Task: estimate the PW91 result for Rb2MnS2 (Ibam) (remark: not the ground state).
Answer: largest local spin magnetic moment μ_spin 4.355 μ_B

Q: What does DFT (r2SCAN) give for Li2Zr2MnF14 (C2/m)?
A: The largest local spin magnetic moment μ_spin is 2.930 μ_B.

Q: What does rVV10 give for VFeP2S6 (C2) (+1% biaxial strain in the (001) plane)?
A: The largest local spin magnetic moment μ_spin is 2.990 μ_B, the strain energy per atom is 1.744 meV atom⁻¹ and the ⟨σ∥⟩ (tension positive) is 1.413 GPa.

Task: estimate the DFT (LDA) result for a neutral Cr vacancy in MoCrS2Se2 (P3m1) (24-atom cell).
Answer: largest local spin magnetic moment μ_spin 0.867 μ_B

Task: estimate the hybrid DFT (HSE06) result for AuCr2GaO4 (C2/m) (ε_biaxial = -1%, strain plane (001) in the ordered-cell basis) (remark: not the ground state).
Answer: largest local spin magnetic moment μ_spin 2.415 μ_B

Task: estimate the DFT-PBEsol result for LuNiSb (F-43m) (at the lattice parameters of TiNiSb).
Answer: largest local spin magnetic moment μ_spin 0.000 μ_B

Task: estimate the DFT (LDA) result for VFeBi (F-43m) (at the lattice parameters of VFeSb).
Answer: largest local spin magnetic moment μ_spin 0.000 μ_B

Q: What does DFT (LDA) give for B2 platinum manganese (remark: not the ground state)?
A: The largest local spin magnetic moment μ_spin is 3.578 μ_B.
Experimentally, MnPt (tetragonal, P4/mmm) has an ordered moment of 4.3 μB (for Mn, 290 K).

Task: estimate the DFT (r2SCAN) result for Hf3Ti2Ga3 (P63/mcm) (+0.8% biaxial strain in the (0001) plane).
Answer: largest local spin magnetic moment μ_spin 0.560 μ_B

Q: What does PBE+U give for LiMn8O16 (P1)?
A: The largest local spin magnetic moment μ_spin is 3.910 μ_B.

Q: What does DFT (r2SCAN) give for barium monoferrite (BaFe2S4)?
A: The largest local spin magnetic moment μ_spin is 3.171 μ_B.

Q: What does DFT-PBEsol give for HfVTi2O8 (Cmmm)?
A: The largest local spin magnetic moment μ_spin is 0.863 μ_B.

Q: What does DFT (LDA) give for La3FeAl2O9 (P4/mmm) (remark: doubtful)?
A: The largest local spin magnetic moment μ_spin is 2.030 μ_B.

Q: What does DFT-PBEsol give for Mg substituting for Ga in calcite-type GaBO3 (R-3c) (1 in 8)?
A: The largest local spin magnetic moment μ_spin is 0.051 μ_B.

Q: What does PBE+U give for Sc2BiFeO6 (Cm)?
A: The largest local spin magnetic moment μ_spin is 3.753 μ_B.

Q: What does DFT-PBE give for La4CrIn (F-43m)?
A: The largest local spin magnetic moment μ_spin is 2.990 μ_B.

Q: What does DFT-PBE give for Ba2Co2Pd3Al4 (Cmce)?
A: The largest local spin magnetic moment μ_spin is 0.000 μ_B.

Q: What does LDA (VWN) give for an atomically thin sheet of cobalt(II) bromide (bilayer, parallel stacking, Br above subsurface Br)?
A: The largest local spin magnetic moment μ_spin is 2.405 μ_B.

Q: What does MS2 give for manganese selenate (Cmcm) (↑↓↑↓ spin stacking of (001) planes)?
A: The largest local spin magnetic moment μ_spin is 4.431 μ_B.
As measured, MnSeO4 (α, NiSO4 type, Cmcm) has an ordered moment of 4.76 μB (for Mn, 5 K, neutron diffraction).

Q: What does DFT (LDA) give for an atomically thin sheet of CdCl2-type nickel iodide (2-layer stack) (remark: not the ground state)?
A: The largest local spin magnetic moment μ_spin is 1.162 μ_B.

Task: estimate the hybrid DFT (HSE06) result for the (010) surface of CrF2 (P21/c) (6.9 Å film).
Answer: largest local spin magnetic moment μ_spin 3.761 μ_B

Task: estimate the r2SCAN+rVV10 result for CdCl2-type nickel chloride (with -2% equibiaxial strain applied parallel to (0001)).
Answer: largest local spin magnetic moment μ_spin 1.552 μ_B
Experimentally, unstrained NiCl2 (R-3m) has an ordered moment of 2.11 μB (for Ni).

Q: What does vdW-DF-C09 give for CoTi3 (P4/mmm) (remark: doubtful: the smearing may have much effect on the result)?
A: The largest local spin magnetic moment μ_spin is 0.001 μ_B.

Q: What does DFT (r2SCAN) give for LiV3Fe2O8 (R3m)?
A: The largest local spin magnetic moment μ_spin is 4.100 μ_B.

Task: estimate the DFT (r2SCAN) result for a sheet of CrSBr (Pmmn) (1 layer).
Answer: largest local spin magnetic moment μ_spin 2.819 μ_B

Task: estimate the DFT-PBEsol result for an atomically thin sheet of GeCrTe3.
Answer: largest local spin magnetic moment μ_spin 2.988 μ_B

Q: What does HSEsol give for NdOI (P4/nmm) (at 8 GPa)?
A: The largest local spin magnetic moment μ_spin is 2.844 μ_B.